Ba4CaTe5 (R-3m), ε_biax = -1.5% in the (0001) plane
functional: PBEsol
atomic volume: 39.0 Å3/atom

NaBi7Cu7TcO8Se8 (Pm)
functional: r2SCAN
atomic volume: 17.8 Å3/atom

Au2InSn (R3m)
functional: PET-OMAD-S (machine-learned potential)
atomic volume: 22.5 Å3/atom

Ba3SrTa2O9 (P63/m), ε_biax = +0.8% in the (0001) plane
functional: r2SCAN
atomic volume: 16.7 Å3/atom
experiment: unstrained Ba3SrTa2O9 (P63/m): volume = 16.35 Å³/atom (diffraction)